Calculated properties

Q: What does r2SCAN meta-GGA give for Sc2AsSe (P4/mmm)?
A: The lowest optical phonon frequency at Γ (imaginary shown as negative) is 97.83 cm^-1, the average linear CTE at 300 K is 11.74 ppm/K, the CTE perpendicular to c at 300 K is 11.90 ppm/K, the α_c at 300 K is 11.41 ppm/K, the Grüneisen γ(300 K) is 1.672 and the C_P(T = 300 K) is 96.32 J/(mol K).

Task: estimate the DFT (PBEsol) result for GaAl5N5As (R3).
Answer: lowest optical phonon frequency at Γ (imaginary shown as negative) 137.2 cm^-1, average high-frequency dielectric constant 6.117, average linear CTE at 300 K 3.885 ppm/K, Grüneisen γ(300 K) 0.774, C_P(T = 300 K) 211.1 J/(mol K) and absolute entropy at 298.15 K 177.0 J/(mol K)

Q: What does DFT (PBEsol) give for V3Ni (Pm-3n)?
A: The lowest optical phonon frequency at Γ (imaginary shown as negative) is 147.6 cm^-1, the average linear CTE at 300 K is 7.193 ppm/K, the Grüneisen γ(300 K) is 1.467, the C_P(T = 300 K) is 95.68 J/(mol K) and the absolute entropy at 298.15 K is 108.28 J/(mol K).

Task: estimate the DFT (PBEsol) result for PtB (P-3m1).
Answer: lowest optical phonon frequency at Γ (imaginary shown as negative) 77.19 cm^-1, average linear CTE at 300 K 6.438 ppm/K, CTE perpendicular to c at 300 K 7.359 ppm/K, α_c at 300 K 4.597 ppm/K, Grüneisen γ(300 K) 1.580 and C_P(T = 300 K) 38.18 J/(mol K)

Task: estimate the PET-OMAD-S (machine-learned potential) result for scheelite-type yttrium orthovanadate (YVO4) (I41/a).
Answer: lowest optical phonon frequency at Γ (imaginary shown as negative) 149.4 cm^-1, average linear CTE at 300 K 6.768 ppm/K, Grüneisen γ(300 K) 1.140, C_P(T = 300 K) 112.80 J/(mol K) and absolute entropy at 298.15 K 110.10 J/(mol K)
Experiment gives YVO4 (I41/amd) a linear thermal expansion coefficient of 7.3 10⁻⁶/K and a heat capacity of 104 J/(mol K) (single crystal, 300 K).

Q: What does PET-OMAD-S (machine-learned potential) give for CdSiN2 (I-42d)?
A: The lowest optical phonon frequency at Γ (imaginary shown as negative) is 104.0 cm^-1, the average linear CTE at 300 K is 3.611 ppm/K, the Grüneisen γ(300 K) is 0.815, the C_P(T = 300 K) is 67.76 J/(mol K) and the absolute entropy at 298.15 K is 69.44 J/(mol K).

Q: What does PET-OMAD-S (machine-learned potential) give for RhTi2 (I4/mmm)?
A: The lowest optical phonon frequency at Γ (imaginary shown as negative) is 179.9 cm^-1, the average linear CTE at 300 K is 10.07 ppm/K, the Grüneisen γ(300 K) is 1.833, the C_P(T = 300 K) is 69.90 J/(mol K) and the absolute entropy at 298.15 K is 84.57 J/(mol K).

Q: What does r2SCAN meta-GGA give for RuIr2 (Immm)?
A: The lowest optical phonon frequency at Γ (imaginary shown as negative) is 128.6 cm^-1, the average linear CTE at 300 K is 6.564 ppm/K, the Grüneisen γ(300 K) is 2.514, the C_P(T = 300 K) is 73.98 J/(mol K) and the absolute entropy at 298.15 K is 100.14 J/(mol K).

Task: estimate the DFT (PBEsol) result for calcium tungsten oxide (CaWO4) (I41/amd).
Answer: lowest optical phonon frequency at Γ (imaginary shown as negative) 68.12 cm^-1, average linear CTE at 300 K 7.737 ppm/K, Grüneisen γ(300 K) 0.862, C_P(T = 300 K) 115.68 J/(mol K) and absolute entropy at 298.15 K 143.22 J/(mol K)
In the lab, CaWO4 (I41/a) shows a standard entropy of 126.36 J/(mol K) (298 K). In the lab, CaWO4 (scheelite, I41/a) shows a linear thermal expansion coefficient of 14.1 10⁻⁶/K (polycrystal, 298 to 1123 K, dilatometry) and a heat capacity of 116 J/(mol K) (292 to 323 K). In the lab, CaWO4 (tetragonal, I41/a) shows a Grüneisen parameter of 1.248 (293 K, Hill average of measured adiabatic single-crystal elastic constants).

Task: estimate the PET-OMAD-S (machine-learned potential) result for AgHf (P4/nmm).
Answer: lowest optical phonon frequency at Γ (imaginary shown as negative) 117.8 cm^-1, average linear CTE at 300 K 10.31 ppm/K, Grüneisen γ(300 K) 1.763, C_P(T = 300 K) 49.26 J/(mol K) and absolute entropy at 298.15 K 80.90 J/(mol K)

Q: What does DFT (PBEsol) give for Zn3Hf (Pm-3m)?
A: The lowest optical phonon frequency at Γ (imaginary shown as negative) is 112.2 cm^-1, the average linear CTE at 300 K is 12.90 ppm/K, the Grüneisen γ(300 K) is 1.744, the C_P(T = 300 K) is 99.76 J/(mol K) and the absolute entropy at 298.15 K is 154.28 J/(mol K).

Task: estimate the PET-OMAD-S (machine-learned potential) result for ScYAs2 (R-3m).
Answer: lowest optical phonon frequency at Γ (imaginary shown as negative) 154.9 cm^-1, average linear CTE at 300 K 10.43 ppm/K, CTE perpendicular to c at 300 K 9.867 ppm/K, α_c at 300 K 11.56 ppm/K, Grüneisen γ(300 K) 1.462 and C_P(T = 300 K) 95.36 J/(mol K)

Q: What does DFT (PBEsol) give for Cu2TaMg (Fm-3m)?
A: The lowest optical phonon frequency at Γ (imaginary shown as negative) is 137.1 cm^-1, the average linear CTE at 300 K is 10.67 ppm/K, the Grüneisen γ(300 K) is 1.685, the C_P(T = 300 K) is 96.20 J/(mol K) and the absolute entropy at 298.15 K is 136.12 J/(mol K).

Q: What does DFT (PBEsol) give for InGaAl2Sb4 (Amm2)?
A: The lowest optical phonon frequency at Γ (imaginary shown as negative) is 30.76 cm^-1, the average linear CTE at 300 K is 5.066 ppm/K, the Grüneisen γ(300 K) is 0.596, the C_P(T = 300 K) is 187.84 J/(mol K) and the absolute entropy at 298.15 K is 298.08 J/(mol K).

Task: estimate the PET-OMAD-S (machine-learned potential) result for cobalt monoboride (CoB) (Cmcm).
Answer: lowest optical phonon frequency at Γ (imaginary shown as negative) 223.1 cm^-1, average linear CTE at 300 K 7.591 ppm/K, Grüneisen γ(300 K) 1.778, C_P(T = 300 K) 36.12 J/(mol K) and absolute entropy at 298.15 K 30.76 J/(mol K)
In the lab, CoB (B27, Pnma) shows a heat capacity of 34.6 J/(mol K) (298 K). In the lab, CoB (Pnma) shows a standard entropy of 30.6 J/(mol K) (298 K).

Q: What does DFT (PBEsol) give for monoclinic HfO2 (P21/c) (at 2 GPa)?
A: The lowest optical phonon frequency at Γ (imaginary shown as negative) is 127.8 cm^-1, the average linear CTE at 300 K is 5.264 ppm/K, the Grüneisen γ(300 K) is 1.030, the C_P(T = 300 K) is 56.34 J/(mol K) and the absolute entropy at 298.15 K is 54.30 J/(mol K).
When HfO2 (P21/c) at ambient pressure is measured, the heat capacity is 60.3 J/(mol K) (298.15 K, evaluated compilation). When HfO2 (monoclinic, P21/c) at ambient pressure is measured, the linear thermal expansion coefficient is 6.45 10⁻⁶/K (298 to 1973 K) and the standard entropy is 59.4 J/(mol K) (298 K).

Task: estimate the r2SCAN meta-GGA result for Ti2N2O (Cmc21).
Answer: lowest optical phonon frequency at Γ (imaginary shown as negative) 113.6 cm^-1, average linear CTE at 300 K -2.968 ppm/K, Grüneisen γ(300 K) -0.461, C_P(T = 300 K) 87.75 J/(mol K) and absolute entropy at 298.15 K 86.10 J/(mol K)

Q: What does DFT (PBEsol) give for SrSc2HfO6 (P-3m1)?
A: The lowest optical phonon frequency at Γ (imaginary shown as negative) is 58.30 cm^-1, the average high-frequency dielectric constant is 4.345, the average linear CTE at 300 K is 7.476 ppm/K, the Grüneisen γ(300 K) is 1.391, the C_P(T = 300 K) is 198.9 J/(mol K) and the absolute entropy at 298.15 K is 213.2 J/(mol K).

Task: estimate the PET-OMAD-S (machine-learned potential) result for Ge3HfO8 (P2/m).
Answer: lowest optical phonon frequency at Γ (imaginary shown as negative) 106.3 cm^-1, average linear CTE at 300 K 4.995 ppm/K, Grüneisen γ(300 K) 1.119, C_P(T = 300 K) 218.8 J/(mol K) and absolute entropy at 298.15 K 199.2 J/(mol K)

Q: What does PET-OMAD-S (machine-learned potential) give for PtRh (R-3m)?
A: The lowest optical phonon frequency at Γ (imaginary shown as negative) is 129.9 cm^-1, the average linear CTE at 300 K is 10.50 ppm/K, the CTE perpendicular to c at 300 K is 10.10 ppm/K, the α_c at 300 K is 11.30 ppm/K, the Grüneisen γ(300 K) is 3.148 and the C_P(T = 300 K) is 49.04 J/(mol K).

Q: What does DFT (PBEsol) give for SnMgPSb (I212121)?
A: The lowest optical phonon frequency at Γ (imaginary shown as negative) is 53.82 cm^-1, the average linear CTE at 300 K is 2.773 ppm/K, the Grüneisen γ(300 K) is 0.291, the C_P(T = 300 K) is 92.56 J/(mol K) and the absolute entropy at 298.15 K is 142.40 J/(mol K).

Task: estimate the DFT (PBEsol) result for PbIrNb (F-43m).
Answer: lowest optical phonon frequency at Γ (imaginary shown as negative) 158.2 cm^-1, average linear CTE at 300 K 6.575 ppm/K, Grüneisen γ(300 K) 1.778, C_P(T = 300 K) 72.24 J/(mol K) and absolute entropy at 298.15 K 109.59 J/(mol K)

Q: What does PET-OMAD-S (machine-learned potential) give for Ba2ZrGeO6 (Fm-3m)?
A: The lowest optical phonon frequency at Γ (imaginary shown as negative) is 122.3 cm^-1, the average linear CTE at 300 K is 9.339 ppm/K, the Grüneisen γ(300 K) is 1.753, the C_P(T = 300 K) is 207.6 J/(mol K) and the absolute entropy at 298.15 K is 219.4 J/(mol K).

Task: estimate the DFT (PBEsol) result for CrB-type YSi (Cmcm).
Answer: lowest optical phonon frequency at Γ (imaginary shown as negative) 151.1 cm^-1, average linear CTE at 300 K 8.803 ppm/K, Grüneisen γ(300 K) 1.389, C_P(T = 300 K) 46.66 J/(mol K) and absolute entropy at 298.15 K 55.96 J/(mol K)